Calculated properties

compound & symmetry & theory & result & experiment \\
\hline
W$_{3}$Ti & Pm$\bar{3}$n & r2SCAN meta-GGA & lowest optical phonon at the zone centre (negative if imaginary) 88.22 cm⁻¹; mean linear thermal expansion coefficient at 300 K 5.321 10⁻⁶/K; mean Grüneisen parameter at 300 K 1.657; heat capacity at constant pressure at 300 K 97.04 J/(mol K); entropy at 298.15 K 134.84 J/(mol K) & - \\
RuAl2 & Fddd & DFT (PBEsol) & lowest optical phonon at the zone centre (negative if imaginary) 133.0 cm⁻¹; mean linear thermal expansion coefficient at 300 K 8.050 10⁻⁶/K; mean Grüneisen parameter at 300 K 1.670; heat capacity at constant pressure at 300 K 65.04 J/(mol K); entropy at 298.15 K 65.34 J/(mol K) & heat capacity 62.01 J/(mol K) (orthorhombic TiSi2 type, ceramic, 300 K, laser flash) \\
PtCd3 & P4/mmm & r2SCAN meta-GGA & lowest optical phonon at the zone centre (negative if imaginary) 48.47 cm⁻¹; mean linear thermal expansion coefficient at 300 K 23.81 10⁻⁶/K; heat capacity at constant pressure at 300 K 104.72 J/(mol K); entropy at 298.15 K 192.96 J/(mol K) & - \\
Cu$_{3}$Ni & Pm$\bar{3}$m & DFT (PBEsol) & lowest optical phonon at the zone centre (negative if imaginary) 188.4 cm⁻¹; mean linear thermal expansion coefficient at 300 K 12.51 10⁻⁶/K; mean Grüneisen parameter at 300 K 1.982; heat capacity at constant pressure at 300 K 96.28 J/(mol K); entropy at 298.15 K 118.16 J/(mol K) & - \\
BaSrAg$_{2}$Sb$_{2}$ & P$\bar{3}$m1 & r2SCAN meta-GGA & lowest optical phonon at the zone centre (negative if imaginary) 51.83 cm⁻¹; mean linear thermal expansion coefficient at 300 K 14.62 10⁻⁶/K; thermal expansion coefficient across the c axis at 300 K 14.42 10⁻⁶/K; thermal expansion coefficient along the c axis at 300 K 15.03 10⁻⁶/K; mean Grüneisen parameter at 300 K 1.381; heat capacity at constant pressure at 300 K 149.46 J/(mol K) & - \\
B$_{2}$CS & I$\bar{4}$2d & PET-OMAD-S (machine-learned potential) & lowest optical phonon at the zone centre (negative if imaginary) 414.6 cm⁻¹; mean linear thermal expansion coefficient at 300 K 2.961 10⁻⁶/K; thermal expansion coefficient across the c axis at 300 K 4.526 10⁻⁶/K; thermal expansion coefficient along the c axis at 300 K -0.170 10⁻⁶/K; mean Grüneisen parameter at 300 K 0.794; heat capacity at constant pressure at 300 K 50.36 J/(mol K) & - \\
Al$_{3}$BN$_{2}$P$_{2}$ & P$\bar{4}$m2 & r2SCAN meta-GGA & lowest optical phonon at the zone centre (negative if imaginary) 184.3 cm⁻¹; mean linear thermal expansion coefficient at 300 K 3.554 10⁻⁶/K; mean Grüneisen parameter at 300 K 0.766; heat capacity at constant pressure at 300 K 135.36 J/(mol K); entropy at 298.15 K 101.44 J/(mol K) & - \\
CaMg$_{3}$ & P6$_{3}$/mmc & DFT (PBEsol) & lowest optical phonon at the zone centre (negative if imaginary) 71.81 cm⁻¹; mean linear thermal expansion coefficient at 300 K 22.56 10⁻⁶/K; thermal expansion coefficient across the c axis at 300 K 22.41 10⁻⁶/K; thermal expansion coefficient along the c axis at 300 K 22.86 10⁻⁶/K; mean Grüneisen parameter at 300 K 1.376; heat capacity at constant pressure at 300 K 99.44 J/(mol K) & - \\
zirconium nitride (ZrN) & P6$_{3}$/mmc & r2SCAN meta-GGA & lowest optical phonon at the zone centre (negative if imaginary) 175.5 cm⁻¹; mean linear thermal expansion coefficient at 300 K 6.067 10⁻⁶/K; thermal expansion coefficient across the c axis at 300 K 5.586 10⁻⁶/K; thermal expansion coefficient along the c axis at 300 K 7.031 10⁻⁶/K; mean Grüneisen parameter at 300 K 1.758; heat capacity at constant pressure at 300 K 39.38 J/(mol K) & ZrN (Fm-3m): linear thermal expansion coefficient 7.24 10⁻⁶/K (293 to 1373 K, 4.4% porosity), linear thermal expansion coefficient 7 10⁻⁶/K (ceramic), heat capacity 9.65 cal/(mol K) (298.15 K, low-temperature calorimetry); ZrN (fcc, Fm-3m): linear thermal expansion coefficient 7.24 10⁻⁶/K \\
VPd$_{2}$Ag & P4/mmm & PET-OMAD-S (machine-learned potential) & lowest optical phonon at the zone centre (negative if imaginary) 96.56 cm⁻¹; mean linear thermal expansion coefficient at 300 K 11.73 10⁻⁶/K; mean Grüneisen parameter at 300 K 2.207; heat capacity at constant pressure at 300 K 96.92 J/(mol K); entropy at 298.15 K 136.24 J/(mol K) & - \\
SrMgAgBi & F$\bar{4}$3m & DFT (PBEsol) & lowest optical phonon at the zone centre (negative if imaginary) 58.03 cm⁻¹; mean linear thermal expansion coefficient at 300 K 28.34 10⁻⁶/K; mean Grüneisen parameter at 300 K 2.281; heat capacity at constant pressure at 300 K 104.28 J/(mol K); entropy at 298.15 K 203.28 J/(mol K) & - \\
CaMgGe & Pnma & PET-OMAD-S (machine-learned potential) & lowest optical phonon at the zone centre (negative if imaginary) 91.02 cm⁻¹; mean linear thermal expansion coefficient at 300 K 17.97 10⁻⁶/K; mean Grüneisen parameter at 300 K 1.467; heat capacity at constant pressure at 300 K 72.18 J/(mol K); entropy at 298.15 K 97.47 J/(mol K) & - \\